First-principles data

1. Co4Pt5Ni in P4/mmm, at 1.5 GPa: PBEsol+DMFT Sommerfeld coefficient γ 188.8 mJ/(mol K²)
2. SrLaAuSi3 in Fmmm: r2SCAN meta-GGA formation energy relative to the convex hull 0.0 meV per atom, cohesive energy per atom 4.66 eV/atom, DOS(E_F) 0.42 per eV per atom, γ_bare 5.94 mJ/(mol K²), mass density 6.14 g/cm^3, ΔH_f (incl. SOC) -0.812 eV/atom
3. AlCdCuTe3 in Cm: r2SCAN+rVV10 lattice vibrational entropy at 50 K 44.4 J/(mol K), lattice vibrational entropy at 100 K 103.8 J/(mol K), lattice vibrational entropy at 200 K 189.0 J/(mol K), lattice vibrational entropy at 298 K 244.2 J/(mol K), lattice vibrational entropy at 600 K 346.2 J/(mol K), lattice vibrational entropy at 1000 K 422.4 J/(mol K)
4. MoHf3C2N2 in C2: PBEsol+DMFT Sommerfeld coefficient γ 6.648 mJ/(mol K²)
5. AuSn4 with 2/4 substitution of Au atoms by Co: r2SCAN meta-GGA reaction volume change ΔV/V_0 (elements → compound) -4.66 %, heat of formation -0.0522 eV/atom, signed distance to the convex hull of competing phases (negative if stable) 0.0016 eV/atom
6. ZnPd6Si in I4/mmm: r2SCAN meta-GGA formation energy relative to the convex hull 86 meV per atom, cohesive energy per atom 4.24 eV/atom, DOS(E_F) 0.46 per eV per atom, γ_bare 8.72 mJ/(mol K²), mass density 10.66 g/cm^3
7. wurtzite magnesium telluride (MgTe) in P6_3mc: PET-OMAD-S (machine-learned potential) frequency of the lowest Γ-point optical mode (negative values denote imaginary frequencies) 35.43 cm^-1, directionally averaged linear coefficient of thermal expansion (CTE) at room temperature 1.048 ×10⁻⁶ K⁻¹, CTE perpendicular to c at room temperature 0.919 ×10⁻⁶ K⁻¹, c-axis coefficient of thermal expansion (CTE) at room temperature 1.306 ×10⁻⁶ K⁻¹, Grüneisen parameter at room temperature 0.097, C_p at room temperature 47.00 J/(mol K)
8. In6Cu6Ca in Immm: r2SCAN meta-GGA formation energy relative to the convex hull 15 meV per atom, cohesive energy per atom 3.22 eV/atom, DOS(E_F) 0.30 per eV per atom, γ_bare 9.1 mJ/(mol K²), mass density 8.09 g/cm^3
9. GaCuNa2O4 in P2/m, element: Ga: r2SCAN+U, harmonic high-to-low edge ratio of the lowest vibrational band gap in r2SCAN with a Hubbard U correction (1 if no gap exists) 1, zero-point energy (r2SCAN+U) 61.1 meV per atom, vibrational entropy at 298 K (r2SCAN+U) 161.6 J/(mol K), centroid of the Ga partial vibrational DOS (r2SCAN+U) 217 cm^-1, ⟨F⟩_Ga (r2SCAN+U) 270 N/m, one-dimensional root-mean-square displacement of gallium at 0 K from r2SCAN+U 0.04 Å
10. ZnMn3Ge2 in P6/mmm: PBEsol+DMFT Sommerfeld coefficient γ 66.36 mJ/(mol K²)
11. V2RhGa in P4/mmm: r2SCAN meta-GGA formation energy relative to the convex hull 70 meV per atom, cohesive energy per atom 4.81 eV/atom, DOS(E_F) 1.12 per eV per atom, γ_bare 10.52 mJ/(mol K²), mass density 8.32 g/cm^3
12. RuScYSi2 in I-4m2: r2SCAN meta-GGA formation energy relative to the convex hull 102 meV per atom, cohesive energy per atom 5.60 eV/atom, DOS(E_F) 0.40 per eV per atom, γ_bare 4.75 mJ/(mol K²), mass density 5.35 g/cm^3
13. EuLiGe2 in Pnma: r2SCAN meta-GGA formation energy relative to the convex hull 0.0 meV per atom, cohesive energy per atom 3.53 eV/atom, DOS(E_F) 0.58 per eV per atom, γ_bare 5.48 mJ/(mol K²), mass density 5.87 g/cm^3
14. fluorite-type CoSi2 in Fm-3m, -1% biaxial strain in the (111) plane: PBEsol+DMFT Sommerfeld coefficient γ 2.556 mJ/(mol K²); vs lab value: unstrained CoSi2 (Fm-3m): Sommerfeld coefficient 3.69 mJ/(mol K²) (low-temperature specific heat)
15. AlCo2Ge2 in P-3m1: PBEsol+DMFT Sommerfeld coefficient γ 4.780 mJ/(mol K²)
16. GeNbO4 in Cc: PET-MAD, harmonic, on a structure that the potential relaxed and DFT didn't upper-to-lower edge frequency ratio of the lowest phonon band gap (machine-learning potential, 1 if no gap) 1, ZPE (MLIP) 68.3 meV per atom, S_vib (298 K, MLIP) 114.6 J/(mol K)
17. Mg2FeH6 in Fm-3m, at 5 GPa: DFT (PBEsol) frequency of the lowest Γ-point optical mode (negative values denote imaginary frequencies) 248.2 cm^-1, directionally averaged linear coefficient of thermal expansion (CTE) at room temperature 13.01 ×10⁻⁶ K⁻¹, Grüneisen parameter at room temperature 1.483, C_p at room temperature 100.89 J/(mol K), entropy at 298.15 K 80.640 J/(mol K); vs lab value: Mg2FeH6 (Fm-3m) at ambient pressure: linear thermal expansion coefficient 19.5 10⁻⁶/K (powder, 295 K, high-temperature X-ray diffraction)
18. NiIr2Zn in C2/m: r2SCAN meta-GGA formation energy relative to the convex hull 37 meV per atom, cohesive energy per atom 5.19 eV/atom, DOS(E_F) 0.76 per eV per atom, γ_bare 7.16 mJ/(mol K²), mass density 15.92 g/cm^3, ΔH_f (incl. SOC) -0.107 eV/atom
19. a-Fe83Mo5P12: r2SCAN meta-GGA (remark: a learned potential made the glass) lattice vibrational entropy at room temperature 3.49 k_B per atom, zero-point vibrational energy 38.4 meV per atom
20. GaSr2Ge3 in Cm: r2SCAN meta-GGA formation energy relative to the convex hull 23 meV per atom, cohesive energy per atom 3.59 eV/atom, DOS(E_F) 0.33 per eV per atom, γ_bare 4.62 mJ/(mol K²), mass density 5.07 g/cm^3
21. face-centered cubic gold (Au): DFT (PBEsol) directionally averaged linear coefficient of thermal expansion (CTE) at room temperature 14.66 ×10⁻⁶ K⁻¹, Grüneisen parameter at room temperature 3.192, C_p at room temperature 25.75 J/(mol K), entropy at 298.15 K 48.13 J/(mol K); vs lab value: linear thermal expansion coefficient 14.2 10⁻⁶/K (annealed), Grüneisen parameter 3.1 (close-packed), heat capacity 25.4 J/(mol K) (298.15 K, evaluated compilation), standard entropy 11.32 cal/(mol K) (298.16 K, calorimetry)
22. InNi14Ta in P4/mmm: r2SCAN meta-GGA formation energy relative to the convex hull 65 meV per atom, cohesive energy per atom 4.77 eV/atom, DOS(E_F) 0.99 per eV per atom, γ_bare 37.4 mJ/(mol K²), mass density 10.15 g/cm^3, ΔH_f (incl. SOC) -0.057 eV/atom
23. MoBaSe3 in Pm-3m: PBEsol+DMFT Sommerfeld coefficient γ 10.900 mJ/(mol K²)
24. Co3AsO8 in R-3m, pressure: 20 GPa: PBEsol+DMFT Sommerfeld coefficient γ 89.04 mJ/(mol K²)